First-principles data

Compound; Symmetry; System; experiment; Functional; Remark; Result
orthorhombic Sr5P4; Cmce; -; -; r2SCAN meta-GGA; -; net moment 0.00 μB/atom
orthorhombic KNaPdTe2; Pmmn; -; -; r2SCAN meta-GGA; -; net moment 0.00 μB/atom
NdMg2Si2; P4/mmm; -; -; r2SCAN meta-GGA; 4f levels left out; calculated band gap 0.00 eV
elpasolite Rb2NaYF6; Fm-3m; -; volume 17.59 Å³/atom (diffraction); r2SCAN meta-GGA; -; volume 17.2 Å³/atom
tetragonal LiBaIn3; I-4m2; -; -; r2SCAN meta-GGA; -; energy of formation -0.51 eV/atom
tetragonal Li3TaS4; I-42m; -; -; HSE06 hybrid DFT; -; calculated band gap 3.82 eV
zinc gallate spinel; -; -; -; revPBE+D3(BJ); -; calculated smallest direct gap 2.650 eV
tetragonal AgMnF3; I4/mcm; -; -; r2SCAN+U; -; "largest atomic moment 4.21 μB; magnetisation 0.00 T; lead of parallel spins over the best other order -27.8 meV per magnetic atom"
ZnGa2S4; P-42m; -; -; r2SCAN meta-GGA; -; net moment 0.00 μB/atom
orthorhombic Y2NiIr; Amm2; -; -; r2SCAN meta-GGA; -; "shear modulus 34 GPa; Young's modulus 91 GPa"
rock-salt barium monoxide; -; -; -; GGA-PBE; -; net moment 0.00 μB/atom
orthorhombic cadmium antimonide; Pbca; (010) surface, film 8.3 angstroms in thickness; -; GGA-PBEsol; -; surface ionization energy 4.48 eV